Calculated properties

r²SCAN+D3(BJ)-ATM run on Cs₄Au₂PAs [Amm2, orthorhombic] (remark: doubtful: it includes the strain energy of another functional's geometry) finished: formation energy = -0.6 eV per atom
r²SCAN+rVV10 run on Sr₃As₄(010) [Fdd2]/RuAl₂(001) [Fddd] finished: work of separation = 1.38 J/m², shortest distance across = 2.42 Å, interface dipole = -1.30 eV
HSE06 with spin–orbit coupling run on K₂CdPb [Cmcm, orthorhombic], conduction-band electrons finished: Seebeck coefficient at 900 K (doping 1e+18 per cm³) = -108 μV/K, Seebeck coefficient at 900 K (doping 1e+19 per cm³) = -145 μV/K, Seebeck coefficient at 900 K (doping 1e+20 per cm³) = -230 μV/K, Seebeck coefficient at 900 K (doping 1e+21 per cm³) = -90 μV/K
optB88-vdW run on Sc₅Sn₃ [P6₃/mcm, hexagonal] finished: net magnetic moment = 0.0 μB per atom
r²SCAN run on Ag2BC2 [I4/mmm], on the lattice of Mg2BC2 finished: lowest optical phonon at the zone centre (negative if imaginary) = -26.91 cm⁻¹
PBEsol run on fluorite-type BaF₂ finished: lattice constant a = 6.137 Å [measured: a = 6.2 Å]
r²SCAN run on GdAmV₂O₈ [I-4m2, tetragonal] finished: net magnetic moment = 0.0 μB per atom
r²SCAN with HSE06 band edges run on Si2(CN2)N2 [Aea2], Ta on C's site (remark: further charges may be stable) finished: emission width at 300 K (hole capture at charge 0) = 0.92 eV
r²SCAN run on SrHfNi₁₀ [Pmmm, orthorhombic] finished: net spin moment (with spin-orbit coupling) = 4.03 μB per formula unit
r²SCAN run on BaC₆ [P6₃/mmc, hexagonal] finished: electrons per atom (filled shells, Ba 5p) = 5.9, band centre from the Fermi level (filled shells, Ba 5p) = -14.48 eV, electrons per atom (filled shells, C 2p) = 3.0, band centre from the Fermi level (filled shells, C 2p) = -7.82 eV
r²SCAN run on SrTl [Pm-3m, cubic] finished: interband ε2 (3 eV) = 4.5, interband ε2 (5 eV) = 4.7
r²SCAN run on Y₇In₃N₂ [Cmmm, orthorhombic] finished: resistivity times mean free path along worst axis = 42.8 ×10⁻¹⁶ Ω m²
DD-RSH-CAM run on Sn₂O(CN₂) [Pccn, orthorhombic], O on the N site finished: transition level above valence band (+1/-1) = 1.83 eV, transition level below conduction band (+1/-1) = 0.64 eV
r²SCAN run on Er₄Ir₇Ge₆ [Im-3m, cubic] finished: highest mode slope = 2.1 cm-1/GPa, highest mode Gruneisen parameter = 1.52, least Gruneisen parameter of modes from 50 cm-1 = 1.38, bulk modulus = 179 GPa
r²SCAN run on Ti₂RhCu [I4/mmm, tetragonal] finished: interband ε2 (0.5 eV) = 74, interband ε2 (0.75 eV) = 62, interband ε2 (1 eV) = 46, interband ε2 (1.25 eV) = 31, interband ε2 (1.5 eV) = 24, interband ε2 (2 eV) = 13
r²SCAN run on La₂Pd₆As [R-3m, rhombohedral] finished: interband ε2 (3 eV) = 13, interband ε2 (5 eV) = 8.6
r²SCAN shifted to the HSE06 gap run on Ac(CN₂)F [Cmcm, orthorhombic] finished: refractive index at 589 nm (along a) = 1.79, refractive index at 589 nm (along b) = 2.22, refractive index at 589 nm (along c) = 1.88
r²SCAN run on Hf₂SnC MAX phase finished: calculated band gap = 0.0 eV
HSE06 run on In₄AlPAs₄ [Imm2, orthorhombic], +1% strain applied along the [100] axis finished: longest distance from As to its first shell of neighbours = 2.642 Å, mean transverse strain = -0.267 %
r²SCAN run on LuCoC₂ [Amm2, orthorhombic] (remark: metallic, and in good metals electrons carry most of the heat) finished: electronic thermal conductivity by Wiedemann Franz at 300 K = 17 W/(m K), bulk over shear modulus = 1.75, longitudinal sound speed = 5.92 km/s, transverse sound speed = 3.37 km/s, mean sound speed = 3.75 km/s, Debye temperature = 498 K, minimum lattice thermal conductivity = 1.4 W/(m K) [measured: Debye temperature 444 K (orthorhombic CeNiC2-type, calorimetric, low temperature specific heat)]
HSE06 run on Ag(O2)F [P21] finished: sizes of the largest moments within atomic spheres (O) = 0.51 μB
r²SCAN+rVV10 shifted to the HSE06 gap run on Rb3Ac3NpS8 [R-3m] finished: onset of direct absorption at 1 per μm = 3.06 eV, calculated onset above band gap = 0.35 eV, onset of direct absorption at 10 per μm = 4.11 eV, direct absorption at 589 nm = 0.00 per μm, efficiency of an ideal solar cell 0.5 μm thick by direct absorption = 2.2 %
r²SCAN+rVV10 run on C₉H₁₃NO₆S [P2₁, monoclinic] finished: formation energy = -0.5 eV per atom
r²SCAN with spin–orbit coupling run on shirokshinite (KNaMg₂Si₄O₁₀F₂), holes in the valence band (remark: The holes are so heavy that they may hop rather than move in bands, which the calculation assumes) finished: highest power factor over relaxation time (300 K) = 5.2 ×10¹⁰ W/(m K² s), highest power factor over relaxation time (600 K) = 6.5 ×10¹⁰ W/(m K² s), highest power factor over relaxation time (900 K) = 8.5 ×10¹⁰ W/(m K² s)
HSE06 run on TmAgSe2 [P212121], interstitial Se (remark: 4f levels left out) finished: transition level above valence band (0/-2) = 1.33 eV, transition level below conduction band (0/-2) = 0.72 eV
r²SCAN with HSE06 band edges run on BaSrCu₂Se₂F₂ [P4mm, tetragonal] finished: n type limit below conduction band = 1.76 eV
r²SCAN run on TaCoNiPt [Pmmm] finished: field gradient Vzz (Ta) = 4.30 ×10²¹ V/m², quadrupole coupling size (Ta) = 330 MHz, highest NQR line (Ta) = 70.2 MHz, field gradient Vzz (Co) = 2.46 ×10²¹ V/m², field gradient's asymmetry (Co) = 0.15
HSE06 with spin–orbit coupling run on Ru2VGa [Fm-3m], electrons finished: highest power factor over relaxation time (300 K) = 6.7 ×10¹⁰ W/(m K² s), highest power factor over relaxation time (600 K) = 18 ×10¹⁰ W/(m K² s), highest power factor over relaxation time (900 K) = 33 ×10¹⁰ W/(m K² s)
r²SCAN run on LaSF [P4/nmm], F and S on each other's sites, charge: 0 finished: energy to exchange two nearby atoms = 2.11 eV
r²SCAN run on SrAg₃In [Cm, monoclinic] finished: interband ε2 (3 eV) = 5.1, interband ε2 (5 eV) = 3.8
HSE06 run on Mn2O(PO4) [P-1] finished: sizes of the largest moments within atomic spheres (Mn) = 4.12 μB
r²SCAN run on Sr₅Pd₂Au [I4/mcm, tetragonal] finished: absorption of a small sphere in water (400 to 700 nm) = 36 μm²/μm³, absorption of a small sphere in water (700 to 1350 nm) = 7.5 μm²/μm³